Task: estimate the r2SCAN with spin–orbit coupling result for Cs6K3GaSb4 (P63/mmc).
Answer: band gap Eg including spin-orbit coupling (r2SCAN) 1.06 eV

Task: estimate the r2SCAN with spin–orbit coupling result for CsMg2Hg2As3 (#115).
Answer: band gap Eg including spin-orbit coupling (r2SCAN) 0.56 eV

Q: What does r2SCAN with spin–orbit coupling give for MgCdGe2O6 (#15)?
A: The band gap Eg including spin-orbit coupling (r2SCAN) is 2.63 eV.

Task: estimate the r2SCAN with spin–orbit coupling result for Ga2O(PO4) (#2).
Answer: band gap Eg including spin-orbit coupling (r2SCAN) 4.31 eV

Task: estimate the r2SCAN with spin–orbit coupling result for NH4K5Zn4Sn5S17 (#119).
Answer: band gap Eg including spin-orbit coupling (r2SCAN) 1.93 eV

Q: What does r2SCAN with spin–orbit coupling give for NaHfO(PO4) (#15)?
A: The band gap Eg including spin-orbit coupling (r2SCAN) is 5.15 eV.

Q: What does r2SCAN with spin–orbit coupling give for yttrium titanium tantalate (#14)?
A: The band gap Eg including spin-orbit coupling (r2SCAN) is 3.92 eV.

Task: estimate the r2SCAN with spin–orbit coupling result for germanium dioxide (#60).
Answer: band gap Eg including spin-orbit coupling (r2SCAN) 2.79 eV
When GeO2 (amorphous) is measured, the optical gap is 5.63 eV.

Task: estimate the r2SCAN with spin–orbit coupling result for SrSiN2 (#122).
Answer: band gap Eg including spin-orbit coupling (r2SCAN) 3.81 eV
Measurements on SrSiN2 (P21/c) find a band gap of 4.2 eV (powder, diffuse reflectance).

Q: What does r2SCAN with spin–orbit coupling give for SrAgCuSe2 (#12)?
A: The band gap Eg including spin-orbit coupling (r2SCAN) is 0.74 eV.

Task: estimate the r2SCAN with spin–orbit coupling result for Rb2SnIBr5 (I4mm).
Answer: band gap Eg including spin-orbit coupling (r2SCAN) 0.96 eV

Task: estimate the r2SCAN with spin–orbit coupling result for PtSi64 (#166).
Answer: band gap Eg including spin-orbit coupling (r2SCAN) 0.50 eV

Q: What does r2SCAN with spin–orbit coupling give for Cs2PbNb6Cl18 (#148)?
A: The band gap Eg including spin-orbit coupling (r2SCAN) is 1.18 eV.

Task: estimate the r2SCAN with spin–orbit coupling result for Li2CaGeCl6 (C2/c).
Answer: band gap Eg including spin-orbit coupling (r2SCAN) 4.52 eV

Task: estimate the r2SCAN with spin–orbit coupling result for Cs2Rb3TlF6 (C2/m).
Answer: band gap Eg including spin-orbit coupling (r2SCAN) 4.46 eV

Task: estimate the r2SCAN with spin–orbit coupling result for C11H15N3O3S (#2).
Answer: band gap Eg including spin-orbit coupling (r2SCAN) 3.13 eV

Task: estimate the r2SCAN with spin–orbit coupling result for Sc3SI4Br3 (P3m1).
Answer: band gap Eg including spin-orbit coupling (r2SCAN) 1.72 eV

Task: estimate the r2SCAN with spin–orbit coupling result for NaICl2 (#166).
Answer: band gap Eg including spin-orbit coupling (r2SCAN) 1.21 eV

Task: estimate the r2SCAN with spin–orbit coupling result for KCeAgTe3 (#11).
Answer: band gap Eg including spin-orbit coupling (r2SCAN) 0.15 eV

Task: estimate the r2SCAN with spin–orbit coupling result for Cs3Ag3As2 (#166).
Answer: band gap Eg including spin-orbit coupling (r2SCAN) 1.65 eV

Task: estimate the r2SCAN with spin–orbit coupling result for CeAg3Br7 (#8).
Answer: band gap Eg including spin-orbit coupling (r2SCAN) 0.27 eV

Task: estimate the r2SCAN with spin–orbit coupling result for Ca2ZnZrS5 (Cmc21).
Answer: band gap Eg including spin-orbit coupling (r2SCAN) 1.23 eV

Task: estimate the r2SCAN with spin–orbit coupling result for CsBaNbSe4 (#11).
Answer: band gap Eg including spin-orbit coupling (r2SCAN) 2.03 eV

Q: What does r2SCAN with spin–orbit coupling give for KCuZrSe3 (#63)?
A: The band gap Eg including spin-orbit coupling (r2SCAN) is 0.48 eV.
Experimentally, KCuZrSe3 (Cmcm) has a band gap of 0.9 eV (powder, diffuse reflectance).